Calculated properties

HSE06 run on Cs2V2O5 (C2/m) finished: calculated band-gap energy = 3.2 eV
r2SCAN run on TiZn2Ge (P4/mmm), (111) face finished: work function Φ = 4.5 eV
HSE06 run on amorphous Al40O60 (at.%), Mn_{Al} (remark: this method missed its lab check; a learned potential made the glass; often inside a band) finished: standard deviation over sites of the vertical charge transition level above the VBM, charge 0 to +1 = 0.24 eV
r²SCAN+rVV10 run on MgBeC (P6_3/mmc) finished: V/N = 9 Å3/atom
the study of a defect (r²SCAN, against HSE06's band edges, with one trapped carrier's self-interaction removed) run on ZnTa2O6 (Pbcn), interstitial Na finished: defect formation energy at mid-gap under the most favorable growth conditions = 0.75 eV, formation energy of the interstitial with the Fermi level at midgap, referenced to the pure element = -1.19 eV
r2SCAN run on CaNiCu2Ga4 (R-3m) finished: ρλ product along the least favorable axis = 119 ×10⁻¹⁶ Ω m²
r²SCAN+rVV10 run on C10H8CuN2O6V2 (P-1) finished: elastic stiffness constant C11 = 65.2 GPa, elastic stiffness constant C12 = 16.9 GPa, elastic stiffness constant C13 = 23.0 GPa, elastic stiffness constant C22 = 39.0 GPa, elastic stiffness constant C23 = 17.2 GPa, elastic stiffness constant C33 = 40.6 GPa
r2SCAN run on K2Si2O5 (Cmme) finished: V/N = 17 Å3/atom; vs observed: K2Si2O5 (Cc): volume 15.15 Å³/atom (150 K, diffraction)
r2SCAN run on Y2ZrS5 (Pnma) finished: average vibrational frequency of the yttrium atoms = 138 cm^-1, average vibrational frequency of the zirconium atoms = 173 cm^-1, average vibrational frequency of the sulfur atoms = 245 cm^-1
r2SCAN run on CaSbO2I (Cmcm) finished: I 5p electron count per atom (filled states) = 5.6, centre of gravity of the occupied I 5p states with respect to the top of the valence band = -1.80 eV
r2SCAN run on Ti6CoSb2 (P-62m) (remark: metallic, and in good metals electrons carry most of the heat) finished: K/μ = 1.79, speed of sound (longitudinal) = 5.85 km s⁻¹, shear wave velocity = 3.31 km s⁻¹, average speed of sound = 3.68 km s⁻¹, T_Debye = 424 K, κ_min = 1.0 W m⁻¹ K⁻¹
r2SCAN run on Y2Ni (C2/m) finished: avg. Bader charge (Y) = 1.01 e, avg. Bader charge (Ni) = -2.02 e
r2SCAN run on FeRuIr4 (Cmc2_1) finished: magnitude of the Fe spin magnetic moment with spin-orbit coupling = 3.12 Bohr magnetons
r2SCAN run on Gd5Ir2 (C2/c), (001) surface, ending in GdIr over Gd finished: sphere-integrated magnetic moment of the topmost gadolinium atoms = 7.17 Bohr magnetons
r2SCAN run on YSc4Mg (P4/mmm) finished: net magnetic moment μ = 0.1 μ_B/atom
PBEsol run on In5As2Sb3 (Cm), (010) face, t_film = 9.0 Å finished: VBM depth below vacuum = 4.7 eV